Task: estimate the r2SCAN result for Ag2ScInO4 (P-3m1, No. 164) (at T = 300 K).
Answer: phononic part of the thermal conductivity for heat flow along the crystallographic a axis 18 W/mK, κ_lat (b axis) 18 W/mK and lattice thermal conductivity κl in the c direction 26 W/mK

Q: What does r2SCAN give for alpha-lanthanum metaborate (at T = 600 K)?
A: The phononic part of the thermal conductivity for heat flow along the crystallographic a axis is 4.3 W/mK, the κ_lat (b axis) is 1.9 W/mK and the lattice thermal conductivity κl in the c direction is 1.7 W/mK.

Task: estimate the r2SCAN result for Cs2Al2O(AsO4)2 (P-1, No. 2) (at T = 300 K).
Answer: lattice thermal conductivity κl in the c direction 0.80 W/mK

Task: estimate the r2SCAN+rVV10 result for BeGeSb2 (I-42d) (at 300 K).
Answer: lattice thermal conductivity κL 37 W/mK, kL (no isotope scattering) 39 W/mK, κL at 100 nm grain size 9.8 W/mK, lattice contribution to the thermal diffusivity 26 mm²/s, CV per unit volume 1.46 MJ/(m³ K) and heat-capacity-weighted anharmonic phonon linewidth as a percentage of frequency 0.36

Q: What does r2SCAN give for Zr3O3N2 (Cmcm, No. 63) (at T = 300 K)?
A: The lattice thermal conductivity κL is 15 W/mK, the kL (no isotope scattering) is 15 W/mK, the κL at 100 nm grain size is 7.9 W/mK, the lattice contribution to the thermal diffusivity is 6.9 mm²/s, the CV per unit volume is 2.17 MJ/(m³ K) and the heat-capacity-weighted anharmonic phonon linewidth as a percentage of frequency is 1.7.

Task: estimate the r2SCAN result for MgZnS2 (Pmc21) (at 300 K).
Answer: phononic part of the thermal conductivity for heat flow along the crystallographic a axis 16 W/mK, κ_lat (b axis) 12 W/mK and lattice thermal conductivity κl in the c direction 14 W/mK

Q: What does r2SCAN give for Ba3Er2Cu2PtO10 (C2/m, No. 12) (at T = 600 K)?
A: The phononic part of the thermal conductivity for heat flow along the crystallographic a axis is 2.0 W/mK, the κ_lat (b axis) is 2.3 W/mK and the lattice thermal conductivity κl in the c direction is 2.1 W/mK.

Q: What does r2SCAN+rVV10 give for AcPaS4 (P4/mmm, No. 123) (at T = 300 K)?
A: The phononic part of the thermal conductivity for heat flow along the crystallographic a axis is 5.4 W/mK, the κ_lat (b axis) is 5.4 W/mK and the lattice thermal conductivity κl in the c direction is 3.5 W/mK.

Q: What does r2SCAN+U give for FeZr3F15 (R-3c) (at 300 K)?
A: The phononic part of the thermal conductivity for heat flow along the crystallographic a axis is 3.0 W/mK, the κ_lat (b axis) is 3.0 W/mK and the lattice thermal conductivity κl in the c direction is 4.8 W/mK.

Task: estimate the r2SCAN+rVV10 result for Ba2BeP2 (Ibam) (at 600 K).
Answer: phononic part of the thermal conductivity for heat flow along the crystallographic a axis 1.4 W/mK, κ_lat (b axis) 1.1 W/mK and lattice thermal conductivity κl in the c direction 2.1 W/mK

Task: estimate the r2SCAN result for Ba2CrN3 (P-1, No. 2) (at T = 300 K).
Answer: phononic part of the thermal conductivity for heat flow along the crystallographic a axis 2.5 W/mK, κ_lat (b axis) 3.0 W/mK and lattice thermal conductivity κl in the c direction 3.1 W/mK

Task: estimate the r2SCAN+rVV10 result for CuAlP2S6 (R3, No. 146) (at T = 600 K).
Answer: phononic part of the thermal conductivity for heat flow along the crystallographic a axis 3.2 W/mK, κ_lat (b axis) 3.2 W/mK and lattice thermal conductivity κl in the c direction 0.54 W/mK

Q: What does r2SCAN+rVV10 give for C16H6O10Ti2 (I4122, No. 98) (at T = 300 K)?
A: The lattice thermal conductivity κL is 1.1 W/mK, the kL (no isotope scattering) is 1.1 W/mK and the CV per unit volume is 0.93 MJ/(m³ K).

Task: estimate the r2SCAN result for Ce3MgAlS7 (P63) (at 600 K).
Answer: lattice thermal conductivity κL 1.1 W/mK, kL (no isotope scattering) 1.1 W/mK, κL at 100 nm grain size 0.90 W/mK, lattice contribution to the thermal diffusivity 0.60 mm²/s, CV per unit volume 1.78 MJ/(m³ K) and heat-capacity-weighted anharmonic phonon linewidth as a percentage of frequency 4.7

Q: What does r2SCAN give for In3AlO6 (R-3, No. 148) (at T = 600 K)?
A: The phononic part of the thermal conductivity for heat flow along the crystallographic a axis is 6.2 W/mK, the κ_lat (b axis) is 6.2 W/mK and the lattice thermal conductivity κl in the c direction is 5.1 W/mK.

Q: What does r2SCAN give for ScF3 (scandium fluoride) (R-3c, No. 167) (at T = 300 K)?
A: The lattice thermal conductivity κL is 4.1 W/mK, the kL (no isotope scattering) is 4.1 W/mK, the κL at 100 nm grain size is 4.0 W/mK, the lattice contribution to the thermal diffusivity is 1.9 mm²/s, the CV per unit volume is 2.18 MJ/(m³ K) and the heat-capacity-weighted anharmonic phonon linewidth as a percentage of frequency is 5.4.
In the lab, ScF3 (Pm-3m) shows a thermal conductivity of 9.6 W/(m K) (single crystal, 300 K, absolute steady-state axial heat flow).